{"compound": "FrK2NbO4", "space_group": "I-42m", "system": "+4.5% shear strain between [110] and [001]", "method": "GGA-PBEsol", "direction-averaged hole mass mh (harmonic mean) [m_e]": 2.697, "strain energy [meV per atom]": 1.540, "shearing stress [GPa]": 0.547}
{"compound": "beta-silicon nitride", "system": "carbon–oxygen complex (C_N–O_i)", "method": "HSE06 hybrid DFT", "remark": "the host may rearrange around C_N–O_i(-3); the host may rearrange around O_i(-2)", "binding energy ((C_N–O_i)′′′ from C_N′ + O_i′′, isolated defects minus complex) [eV]": -0.78}
{"compound": "Y6PSe2S3", "space_group": "C2/m", "method": "r2SCAN meta-GGA", "unscreened Drude plasma energy [eV]": 3.97, "minimum unscreened plasma energy over polarizations [eV]": 3.68, "lowest volume plasmon energy Ep [eV]": 2.49, "spectral width of the transmission window above the plasmon [eV]": 0.00, "−Re(ε)/Im(ε) at a wavelength of 633 nm": 1.9, "solar absorptance of an opaque sample [%]": 36}
{"compound": "HgSiPH", "space_group": "P3m1", "method": "r²SCAN+rVV10", "mean Hg Bader volume [Å³]": 34.1, "mean Si Bader volume [Å³]": 8.2, "mean P Bader volume [Å³]": 28.7, "mean H Bader volume [Å³]": 11.9}
{"compound": "CrPtRh4", "space_group": "No. 47", "method": "r2SCAN meta-GGA", "elastic modulus c44 [GPa]": 165, "elastic modulus c55 [GPa]": 100, "elastic modulus c66 [GPa]": 171}
{"compound": "C8H8CaO8", "space_group": "No. 2", "method": "r²SCAN+rVV10", "nearest-neighbour bond length d(H–O) [Å]": 0.97, "nearest-neighbour bond length d(H–C) [Å]": 1.08, "nearest-neighbour bond length d(C–O) [Å]": 1.25, "C–C nearest-neighbor distance [Å]": 1.39, "nearest-neighbour bond length d(Ca–O) [Å]": 2.34}
{"compound": "Br3Cu3P4S3", "space_group": "No. 62", "system": "sulfur vacancy defect, site 4c at 0.44 0.25 0.38", "method": "r²SCAN with HSE06 band edges", "emission FWHM at 300 K for hole capture in charge state -1 [eV]": 0.43}
{"compound": "Y3PSe2", "space_group": "Immm", "method": "r2SCAN meta-GGA", "interband ε2 at 3 eV": 2.9, "interband ε2 at 5 eV": 7.9}
{"compound": "La4O8Si", "space_group": "No. 62", "system": "lanthanum interstitial", "method": "r²SCAN with HSE06 band edges", "remark": "further charges may be stable", "number of unpaired electrons (q = +4)": 1, "number of unpaired electrons (q = +3)": 0.00, "number of unpaired electrons (q = +2)": 1, "number of unpaired electrons (q = +1)": 2}
{"compound": "Mo(110) on SnO2(101) (rutile structure)", "method": "r²SCAN+rVV10", "remark": "the interface didn't stay intact", "interfacial distance [Å]": 1.06}
{"compound": "GeMg2O5Zn2", "space_group": "No. 160", "method": "r2SCAN meta-GGA", "volume [Å3/atom]": 12.6}
{"compound": "Sn2SeS", "space_group": "Pmn21", "method": "r²SCAN+rVV10", "ρ_calc [g cm⁻³]": 5.59, "energy above the lowest-energy combination of other phases [meV per atom]": 5, "cohesive energy Ec [eV/atom]": 3.67}
{"compound": "La3IrZn", "space_group": "Fmmm", "method": "r2SCAN meta-GGA", "main component Vzz of the EFG tensor at Zn [×10²¹ V/m²]": 0.87, "electric field gradient asymmetry η at the zinc nucleus": 0.57, "Zn quadrupolar coupling constant CQ (absolute value) [MHz]": 2.55, "max. NQR freq. (Zn) [MHz]": 0.726}
{"compound": "C15H18N2O4S", "space_group": "No. 2", "method": "r²SCAN+rVV10 shifted to the HSE06 gap", "index of refraction at 589 nm approximately perpendicular to the bc-plane": 1.58, "refractive index at 3° from [001] at a wavelength of 589 nm": 1.85, "index of refraction at 8° to the b-axis for a wavelength of 589 nm": 1.86}
{"compound": "Er (erbium metal)", "space_group": "No. 194", "system": "(10-10) facet, outermost layer Er, subsurface Er", "method": "r2SCAN meta-GGA", "surface energy per unit area [J/m2]": 1.16}
{"compound": "stannite copper cadmium germanium selenide", "space_group": "No. 121", "system": "gold atom occupying a copper lattice site, 12.5% Au", "method": "PBEsol0", "remark": "doubtful: differences from other cells or methods may come from unequal k-meshes, smearings or other settings", "theoretical largest Eg near the Fermi energy [eV]": 1.171, "theoretical HOMO-LUMO energy gap ΔEHL [eV]": 1.171, "expt.": "undoped Cu2CdGeSe4 (tetragonal stannite, I-42m): band gap 1.2 eV (single crystal, 300 K, optical absorption)"}
{"compound": "Bi2Eu2OSr2", "space_group": "No. 139", "method": "r²SCAN+rVV10", "absolute value of the spin moment μS at the Eu site (SOC included) [Bohr magnetons]": 6.64, "spin contribution to the total magnetic moment with SOC [μB per formula unit]": 13.97}
{"compound": "cubic STO", "system": "zinc atom occupying a titanium lattice site, 1 in 8", "method": "GGA-PBEsol", "remark": "doubtful: the moment doesn't fit the electron count, so bands are partly filled on this k-mesh", "total spin magnetic moment of the cell [Bohr magnetons]": 1.351, "maximum site-projected spin moment [Bohr magnetons]": 0.160}
{"compound": "Al2WO6", "space_group": "P42/mnm", "method": "r2SCAN meta-GGA", "mean Al on-site force constant [N/m]": 283, "mean W on-site force constant [N/m]": 662, "mean O on-site force constant [N/m]": 280}
{"compound": "ordered In0.5Ga0.5Se0.5Te0.5", "space_group": "No. 156", "system": "-1.5% biaxial strain in the (0001) plane", "method": "MACE-MPA-0+D3(BJ) (machine-learned potential)", "frequency of the lowest Γ-point optical mode (negative values denote imaginary frequencies) [cm-1]": 17.03}
{"compound": "Fe2KSe3", "space_group": "No. 63", "method": "r2SCAN meta-GGA", "volume [Å3/atom]": 26.1}
{"compound": "Hf3O5", "space_group": "No. 15", "method": "GGA-PBEsol", "remark": "doubtful: the average over energy may be far from the value at the Fermi level itself, and can even change the other way", "DOS within ~0.4 eV of EF [states/eV per atom]": 0.342}
{"compound": "Ba2KP5", "space_group": "No. 36", "method": "r²SCAN+rVV10", "electron DOS effective mass [m_e]": 1.2, "300 K effective density of conduction-band states NC [cm⁻³]": 3.4e+19, "CB1–CB2 separation [eV]": 0.22, "hole effective mass [m_e]": 0.76, "hole DOS mass mdh [m_e]": 1.1, "effective density of states in the valence band at 300 K [cm⁻³]": 3.1e+19}
{"compound": "Au2LaY2Zn", "space_group": "No. 107", "method": "GGA-PBEsol", "volume [Å3/atom]": 23.3}
{"compound": "Ir2AgGa2", "space_group": "P4/mbm", "method": "r2SCAN meta-GGA", "ρλ along the worst axis [×10⁻¹⁶ Ω m²]": 16.1}
{"compound": "ordered Ta4Al0.5Ga0.5Ge", "space_group": "No. 89", "method": "HISS+SOC", "theoretical band gap Eg [eV]": 0.00}
{"compound": "ZrNi2Ga/GaN(000-1) stack", "method": "r²SCAN with HSE06 band edges", "remark": "this method failed its lab check", "n-type SBH [eV]": 1.14, "p-type SBH [eV]": 2.01}
{"compound": "Ca2LaMoO6", "space_group": "No. 14", "method": "r²SCAN+U", "hole effective mass mh* at 13° from [001] [m_e]": 2.2, "hole effective mass along [010] [m_e]": 2.3, "hole mass 13° off the bc-plane normal [m_e]": 4.8}
{"compound": "CmSbS", "space_group": "No. 129", "method": "HSE06 hybrid DFT", "theoretical band gap Eg [eV]": 0.00}
{"compound": "S2SmTl", "space_group": "No. 166", "method": "r²SCAN+rVV10", "Tl RMS displacement per axis at 0 K [Å]": 0.045, "Sm RMS displacement per axis at 0 K [Å]": 0.036, "S RMS displacement per axis at 0 K [Å]": 0.053}
{"compound": "Ba2O5Sc2", "space_group": "No. 55", "system": "at 300 K", "method": "r2SCAN meta-GGA", "size of cubic forces relative to harmonic forces in per cent for classical thermal motion": 16, "4ph percentage of the scattering rate of heat-carrying modes": 5, "percentage contribution of tunneling to thermal conductivity": 11}
{"compound": "IrMn3Ti4", "space_group": "No. 47", "method": "r2SCAN meta-GGA", "real part of the dielectric constant at a wavelength of 633 nm": 5.0, "imaginary permittivity ε″ at 633 nm": 24}